crystal	symmetry	system	functional	average volume per atom [Å³ per atom]	expt.
TiHfTaGe6	#3	-	optPBE-vdW	17.0	-
CrTi2Se6	#12	-	r2SCAN+rVV10	22.0	-
Rb4TlNp3Se8	#166	-	r2SCAN+rVV10	32.0	-
Sr2TeF2	#164	-	r2SCAN+rVV10	24.1	-
LiGe2As3	Imm2	-	HISS+SOC	22.5	-
Sc3MgRu2	#123	-	r2SCAN	18.9	-
Zn4Si2O7(OH)2·H2O	#44	-	r2SCAN+D3	11.4	volume = 11.53 Å³/atom (diffraction)
Co8Fe4SnSi3	Pm-3m	-	r2SCAN-L	11.6	-
Ti3Ni4Ge4	#71	ε_biax = +1% in the (001) plane	vdW-DF3-opt1	13.7	-
Cu4Sn	#125	-	PBEsol	14.4	-
ZrW2MoSe3S5	#6	ε_[100] = +1%, uniaxial	rev-vdW-DF2	20.0	-
Ta6RhPt	#200	-	r2SCAN	17.1	-
MgHfCuIn	#99	-	r2SCAN	18.8	-
C17H16O4S2	#15	-	r2SCAN+rVV10	9.7	-
BaSn2IF5	Pmma	-	r2SCAN+rVV10	19.9	-
RuIr3Sn8	#221	-	r2SCAN	21.4	-
ordered ZrS0.5SeTe0.5	#6	ε_[001] = +0.8%, uniaxial	BEEF-vdW	28.7	-
Ca2Pd3P3	#71	-	r2SCAN	17.8	-
EuHAt	#129	-	r2SCAN+rVV10	26.4	-
NaCu2U2S6	P-1	-	r2SCAN	23.0	-
Li2PuSbSe4	#10	-	r2SCAN	23.9	-
Bi2Fe2Al2O9	Pbam	-	r2SCAN+U	13.0	-
InSnAu4Sb2Bi4	#6	-	HSEsol	26.4	-
GdZnGa	#194	-	r2SCAN	20.5	-